Calculated properties

1. CsMnRuCl6 [P312, no. 149]: r²SCAN+U+rVV10 V/N 30.1 Å³/atom
2. NdGeTaO6 [P312, no. 149]: r²SCANh V/N 12.8 Å³/atom
3. Sc4ZrTi3In4 [C2/m]: r²SCAN V/N 21.4 Å³/atom
4. gamma-silicon nitride [Fd-3m, no. 227], +4.5% uniaxial strain along [111]: PET-OMat-S (machine-learned potential) V/N 8.8 Å³/atom [experiment: unstrained Si3N4 (P63/m): volume = 10.40 Å³/atom (295 K, diffraction)]
5. Gd3GaC [Pm-3m, no. 221]: HSE V/N 23.9 Å³/atom
6. Ge2SiN4 [Fd-3m], -1.5% biaxial strain in the (001) plane: PET-OMat-S (machine-learned potential) V/N 9.4 Å³/atom
7. C12H12O3 [P-1, no. 2]: r²SCAN+rVV10 V/N 8.7 Å³/atom
8. TiV2TaSi4 [Pmm2]: r²SCAN V/N 14.1 Å³/atom
9. RbCuGe2 [P4_2/mmc, no. 131]: r²SCAN (remark: doubtful: two programs disagree under PBEsol) V/N 42.4 Å³/atom
10. kieserite-type CoSeO4·H2O: r²SCAN+U V/N 10.7 Å³/atom
11. Tl3Mn2NpSe6 [C2/m]: r²SCAN+rVV10 V/N 25.6 Å³/atom
12. Na2CePuSe4 [P2/m, no. 10]: r²SCAN+rVV10 V/N 26.9 Å³/atom
13. Sr3AlHO4 [I4/mcm]: r²SCAN V/N 14.1 Å³/atom
14. V2GaN [P6_3/mmc, no. 194]: GGA-PBEsol V/N 11.4 Å³/atom
15. TaRh3Co3Al [Amm2]: HSE V/N 12.7 Å³/atom
16. Na2TmSbTe4 [P2/m, no. 10]: r²SCAN+rVV10 V/N 30.8 Å³/atom
17. Ga5As3P2 [Imm2, no. 44]: HSE V/N 21.9 Å³/atom
18. SmCoSb2 [P4/nmm, no. 129]: r²SCAN V/N 23.0 Å³/atom
19. Y4Cu3Sb8 [P-4m2, no. 115], no spin: r²SCAN+rVV10 V/N 23.6 Å³/atom
20. Ti4CoGa3 [Pmm2]: PET-OMat-S (machine-learned potential) V/N 15.6 Å³/atom
21. ScInSb2Te6 [R3m]: r²SCAN+rVV10 V/N 31.8 Å³/atom
22. farringtonite magnesium phosphate [P2_1/c, no. 14]: r²SCAN0 V/N 12.0 Å³/atom [experiment: volume = 10.99 Å³/atom (diffraction)]
23. Pu2C3-type yttrium sesquicarbide: r²SCAN V/N 14.0 Å³/atom
24. Ru3LiSi2 [P4/mmm, no. 123]: r²SCAN V/N 12.4 Å³/atom